Q: What does HSE06 hybrid DFT give for trigonal RbY$_{2}$AsS$_{2}$ (space group P-3m1)?
A: The theoretical minimum direct energy gap is 2.35 eV and the theoretical band gap with SOC is 1.27 eV.

Task: estimate the r2SCAN meta-GGA result for AlB2-type ZrB2 (space group P6/mmm).
Answer: imaginary part of the interband dielectric function at 0.5 eV 20, imaginary part of the interband dielectric function at 0.75 eV 25, imaginary part of the interband dielectric function at 1 eV 28, imaginary part of the interband dielectric function at 1.25 eV 28, imaginary part of the interband dielectric function at 1.5 eV 27 and imaginary part of the interband dielectric function at 2 eV 22

Task: estimate the r2SCAN meta-GGA result for rhombohedral Fr$_{2}$BaP$_{2}$O$_{6}$ (space group R-3m).
Answer: occupation n_5p per Ba atom 5.9, barium 5p band centre (filled states only, valence band top at zero) -11.09 eV, occupation n_3p per P atom 1.5, phosphorus 3p band centre (filled states only, valence band top at zero) -4.99 eV, occupation n_2p per O atom 5.2 and oxygen 2p band centre (filled states only, valence band top at zero) -2.59 eV

Q: What does r2SCAN with spin–orbit coupling give for monoclinic CuHP$_{2}$O$_{6}$ (space group C2/c)?
A: The spin splitting of the valence band is 0.00 meV, the VB spin-splitting coefficient α is 0.00 eV Å, the spin splitting Δ$_{CB}$ is 0.00 meV and the conduction-band spin-splitting constant α is 0.00 eV Å.

Task: estimate the r2SCAN meta-GGA result for a (221)-oriented monoclinic Ga$_{3}$Al$_{2}$As$_{5}$ surface (space group C2).
Answer: surface energy per unit area 0.78 J/m^2

Q: What does r2SCAN meta-GGA give for Li4CaBi2 (space group R-3m)?
A: The hole effective mass (harmonic mean over directions) is 0.218 m₀.

Q: What does r2SCAN+rVV10 with HSE06 band edges give for WS$_{2}$ (0001) on top of MgGeAs$_{2}$ (110)?
A: The VBM of WS$_{2}$ relative to MgGeAs$_{2}$ is -0.08 eV and the CBM of WS$_{2}$ relative to MgGeAs$_{2}$ is -0.09 eV.

Q: What does r2SCAN+rVV10 with HSE06 band edges give for a Te self-interstitial (Te$_\text{i}$) in orthorhombic ScSbTe$_{3}$ (space group Pnma) (in the growth that favours it most) (remark: further charges may be stable)?
A: The defect formation energy at mid-gap is 1.91 eV.

Q: What does r2SCAN shifted to the HSE06 gap give for trigonal SrCuPdF$_{6}$ (space group P312)?
A: The lowest photon energy with direct absorption coefficient α$_{dir}$ ≥ 1 μm⁻¹ is 4.14 eV, the theoretical absorption onset relative to the band gap is 0.03 eV, the lowest photon energy with direct absorption coefficient α$_{dir}$ ≥ 10 μm⁻¹ is 4.72 eV, the absorption coefficient at 589 nm from direct transitions is 0.00 per μm and the ideal PCE at 0.5 μm absorber thickness (direct transitions only) is 0.0 %.

Task: estimate the r2SCAN+rVV10 result for (SiO$_{2}$)$_{0.718}$(B$_{2}$O$_{3}$)$_{0.16}$(P$_{2}$O$_{5}$)$_{0.064}$(Li$_{2}$O)$_{0.058}$ glass (remark: a learned potential made the glass; the cells have voids).
Answer: harmonic c$_{V}$ at 500 K 1.05 J g⁻¹ K⁻¹ and harmonic c$_{V}$ at 600 K 1.12 J g⁻¹ K⁻¹

Q: What does HSE06 hybrid DFT give for SiS2 (space group I-42d) (at 6 GPa)?
A: The a-axis length is 5.096 angstrom, the unit cell dimension c is 8.867 angstrom, the mass density is 2.660 g/cm3 and the mean nearest-neighbour (NN) spacing is 2.111 angstrom.
Experimentally, SiS2 (I-42d) at ambient pressure has a = 5.42, c = 8.718 Å (X-ray diffraction). Experimentally, SiS2 (orthorhombic, Ibam) at ambient pressure has a density of 2.04 g/cm³.

Task: estimate the r2SCAN meta-GGA result for monoclinic Ba$_{2}$Cu$_{2}$O$_{3}$ (space group C2/m).
Answer: electron effective mass 1.00 m₀